Calculated properties

compound, symmetry, expt., method, remark, formation energy [eV/atom]
Ta5Nb2C7, R-3m, -, HSE06, -, -0.73
BaMgAgAl2, Imm2, -, r2SCAN, -, -0.23
BaCu2RhF8, C2/m, -, r2SCAN, -, -2.25
YAuSe2, P3m1, -, r2SCAN+rVV10, -, -1.23
SrAu2Si2, I4/mmm, -, r2SCAN, -, -0.52
Na2Sr3US6, C2/m, -, r2SCAN+rVV10, -, -2.06
Ag2AuTlTiSe4, P-42m, -, PBEsol, -, -0.42
Nb4Ir5Zn, P4/mmm, -, r2SCAN, -, -0.54
GdPt2, Fd-3m, "formation enthalpy = -1.036 eV/atom (powder, direct synthesis calorimetry)", B3LYP, -, -1.23
Sn3GeS4Se4, P222, -, r2SCAN+D3(BJ), -, -0.37
La2GeS, I4_1/amd, -, r2SCAN+rVV10, -, -1.76
La2Zn3Al, Cm, -, PET-OMAD-S (machine-learned potential), -, -0.40
PtAu, P4/nmm, -, r2SCAN, -, 0.03
PrNi5, P6/mmm, "formation enthalpy = -161 kJ/mol, or -0.278 eV/atom (298 K, aluminium solution calorimetry)", BEEF-vdW, -, -0.28
Ni3Te2, R32, -, r2SCAN, -, -0.16
NdBr2F, R3m, -, r2SCAN+rVV10, -, -2.97
In4BPSb4, R3m, -, r2SCAN, -, 0.03
La2Pd2O3N, Fmmm, -, r2SCAN+rVV10, -, -1.86
pyrochlore yttrium ruthenate, -, -, r2SCAN, -, -2.46
TaV2O6, P1, -, r2SCAN+U, -, -2.71
Au3Si, Cmmm, -, PBEsol, -, 0.13
NiPtAl2, I-4m2, -, MACE-MPA-0 (machine-learned potential), -, -0.75
FePdF6, R-3, -, r2SCAN+U, -, -2.02
C24H26Cd2N4O10, P-1, -, r2SCAN+rVV10, -, -0.44
TiMnPt2, Pmmm, -, r2SCAN, -, -0.87
MgZr3Pt2AgAl2, Amm2, -, r2SCAN+SOC, doubtful: it includes the strain energy of another functional's geometry, -0.74
scheelite-type yttrium vanadate, -, -, r2SCAN, -, -3.27
Fe2Ni5Rh5, C2/m, -, r2SCAN, -, -0.04
Y2CoCu, Amm2, -, r2SCAN, -, -0.12
TiMnCoSn, F-43m, -, LAK, -, 0.08
LaIrGa5, P4/mmm, -, PBEsol, -, -0.56
YFe6Zn6, Immm, -, r2SCAN, -, -0.03